Q: What does r2SCAN give for BaRb₃HTe₂ (I4mm, tetragonal)?
A: The volume is 38.0 Å3/atom.

Q: What does r2SCAN+rVV10 give for Pb3Mg3HfO6(SO4)2 (P321)?
A: The volume is 14.2 Å3/atom.

Q: What does rigid-ion Morse (force field) give for ordered Ba₀.₅Sr₀.₅TiO₃ (Pmm2, orthorhombic) (superlattice period 2 + 2) (remark: doubtful)?
A: The volume is 12.5 Å3/atom.

Q: What does r2SCAN give for Ti₂BiNaO₆ (R3̄, rhombohedral)?
A: The volume is 11.4 Å3/atom.

Task: estimate the optB86b-vdW result for SbO₂H₂Br (Fmm2, orthorhombic).
Answer: volume 19.6 Å3/atom

Task: estimate the PBE result for Ca₂N (R3̄m, rhombohedral) (external pressure of 2 GPa).
Answer: volume 22.5 Å3/atom
In the lab, Ca2N (R-3m) at ambient pressure shows a volume of 24.02 Å³/atom (298 K, diffraction).

Task: estimate the r2SCAN result for BN (F-43m) (at 16 GPa).
Answer: volume 5.7 Å3/atom
Measurements on BN (F-43m) at ambient pressure find a volume of 5.91 Å³/atom (diffraction).

Task: estimate the LDA result for MnBe3 (Pm-3m).
Answer: volume 8.1 Å3/atom

Task: estimate the r2SCAN result for InBiS₃ (Pnma, orthorhombic).
Answer: volume 24.5 Å3/atom

Q: What does LDA give for marcasite FeS₂ (+1.5% strain applied along the [001] axis)?
A: The volume is 13.0 Å3/atom.
When unstrained FeS2 (Pnnm) is measured, the volume is 13.61 Å³/atom (diffraction).

Task: estimate the GFN1-xTB (tight binding) result for hexagonal InN ((0001)-plane biaxial strain: +1.5%).
Answer: volume 17.7 Å3/atom
When unstrained InN (P63mc) is measured, the volume is 15.39 Å³/atom (diffraction).

Q: What does PET-OMAD-S+D3(BJ) (machine-learned potential) give for ordered Sc₀.₅Al₀.₅N (R3̄m, rhombohedral)?
A: The volume is 9.5 Å3/atom.

Q: What does PET-OMat-S (machine-learned potential) give for ZrO₂ (P4₂/nmc, tetragonal) (+2% strain applied along the [110] axis)?
A: The volume is 11.7 Å3/atom.
In the lab, unstrained ZrO2 (P42/nmc) shows a volume of 11.13 Å³/atom (diffraction).

Task: estimate the r2SCAN+rVV10 result for Sc₂Ca₂CSb₂ (I4/mmm, tetragonal).
Answer: volume 23.2 Å3/atom

Q: What does SevenNet-l3i5+D3(BJ) (machine-learned potential) give for 2H-SnS2 (P-3m1) (-2% biaxial strain in the (0001) plane)?
A: The volume is 22.0 Å3/atom.

Task: estimate the PBEsol result for CaF2-type CoSi₂ (+2% strain applied along the [110] axis).
Answer: volume 12.6 Å3/atom
Measurements on unstrained CoSi2 (Fm-3m) find a volume of 12.87 Å³/atom (diffraction).

Q: What does LDA give for rock-salt CsI?
A: The volume is 51.7 Å3/atom.
When CsI (Pm-3m) is measured, the volume is 47.62 Å³/atom (diffraction).

Q: What does PET-OMat-S (machine-learned potential) give for fluorite-type LaH₂?
A: The volume is 15.1 Å3/atom.
Experimentally, it has a volume of 15.00 Å³/atom (diffraction).

Task: estimate the PBEsol result for Al₂Cu₂La (I4/mmm, tetragonal).
Answer: volume 18.2 Å3/atom

Task: estimate the r2SCAN result for K2Zn5Sb4 (I-42m).
Answer: volume 25.8 Å3/atom

Task: estimate the r2SCAN+U result for K2VBr2Cl4 (I4/m).
Answer: volume 27.8 Å3/atom

Q: What does MS2 give for cubic Li₂S (external pressure of 6 GPa)?
A: The volume is 13.7 Å3/atom.
Experiment gives Li2S (Fm-3m) at ambient pressure a volume of 15.62 Å³/atom (diffraction).

Task: estimate the PBEsol result for YGaN2 (P3m1) (-1% biaxial strain in the (0001) plane).
Answer: volume 14.5 Å3/atom

Q: What does r2SCAN give for CaMg7Pd (P312)?
A: The volume is 22.1 Å3/atom.

Task: estimate the PET-OMat-S (machine-learned potential) result for PtPdNi2Si4 (Pm).
Answer: volume 13.7 Å3/atom

Q: What does r2SCAN give for InCu₂Zr₂ (P4/mbm, tetragonal)?
A: The volume is 18.0 Å3/atom.

Task: estimate the PBEsol result for AlRu₄Si₃ (Im3̄m, cubic).
Answer: volume 12.4 Å3/atom

Task: estimate the r2SCAN result for IrCaLi (P6₃/mmc, hexagonal).
Answer: volume 18.6 Å3/atom

Q: What does r2SCAN give for Bi₂Ir₂Cs (I4/mmm, tetragonal)?
A: The volume is 29.3 Å3/atom.

Q: What does MACE-MPA-0 (machine-learned potential) give for CdTi₂ (I4/mmm, tetragonal) ((001)-plane biaxial strain: +1.6%)?
A: The volume is 18.5 Å3/atom.
In the lab, unstrained CdTi2 (I4/mmm) shows a volume of 18.36 Å³/atom (diffraction).

Task: estimate the r2SCAN result for InHS2 (Pmn21).
Answer: volume 18.4 Å3/atom

Q: What does rev-vdW-DF2 give for SnNaN (P6₃mc, hexagonal)?
A: The volume is 17.8 Å3/atom.
Measurements on SnNaN (P63mc) find a volume of 17.44 Å³/atom (220 K, diffraction).